First-principles data

compound, symmetry, case, experiment, functional, remark, result
"melt-quenched amorphous B2O3-SiO2 (37.9 mol% B2O3, balance SiO2)", -, -, -, r2SCAN+rVV10, a learned potential made the glass, density (d) 2.035 g/cm3; Young's modulus (Y) 37.2 GPa; mean cationic coordination number ⟨CN⟩ 3.46; average bond distance 1.498 Å; formation energy -2.74 eV atom⁻¹
K2Cu(SeO4)2, P-1, -, -, r2SCAN shifted to the HSE06 gap, -, long-wavelength refractive index 1.58; optical dielectric constant 2.49; index of refraction at 589 nm 1.60; Δn (long-wavelength limit) 0.079; optical birefringence at 589 nm 0.090; Abbe value 45
rhombohedral BaBi2As2, R-3m, -, -, r2SCAN+rVV10, -, DOS at EF 0.29 per eV per atom
tetragonal CsNaU2O7, P4/mmm, -, -, r2SCAN shifted to the HSE06 gap+SOC, -, direct optical absorption onset E_onset at 1 μm⁻¹ 3.69 eV; calculated onset energy in excess of the band gap Eg 0.67 eV; direct optical absorption onset E_onset at 10 μm⁻¹ 4.20 eV; direct optical absorption coefficient α at λ = 589 nm 0.00 per μm; η_max of an ideal 0.5 μm thick solar cell (direct transitions only) 0.7 %
Zr5Fe4Pd, P4/mmm, -, -, r²SCAN, -, largest sphere-integrated spin magnetic moment 2.05 μ_B
tetragonal MgSb2O6 (magnesium antimonate), P-421m, on the lattice of MgBi2O6, "unstrained MgSb2O6 (P42/mnm): optical gap 4.3 eV (powder, optical)", SCAN, -, calculated minimum direct band gap 0.174 eV
orthorhombic MgNi2H3, Cmce, CB electrons, -, r2SCAN+SOC, "The undoped crystal's own electrons and holes change the coefficient by 10 μV/K or more up to 10²¹ per cm³ at 300 K, up to 10²¹ at 600 K and up to 10²¹ at 900 K, and the second set's often at heavier doping and lower temperature too. Those values, of which some even have their sign reversed, hang on the overlap, and on giving electrons and holes the same relaxation time. r2SCAN can close a real gap", thermopower S with 1e+18 carriers/cm³ at 900 K 2 uV/K; thermopower S with 1e+19 carriers/cm³ at 900 K 2 uV/K; thermopower S with 1e+20 carriers/cm³ at 900 K 2 uV/K; thermopower S with 1e+21 carriers/cm³ at 900 K 4 uV/K
β-Al1.25In0.5Ga0.25O3–β-Al1.5In0.25Ga0.25O3 heterointerface grown on β-Ga2O3(−201), -, -, -, a dielectric-dependent hybrid+SOC, -, conduction band offset Ec(β-Al1.5In0.25Ga0.25O3) − Ec(β-Al1.25In0.5Ga0.25O3) 0.381 eV; calculated Eg(β-Al1.25In0.5Ga0.25O3) 5.586 eV; calculated Eg(β-Al1.5In0.25Ga0.25O3) 6.254 eV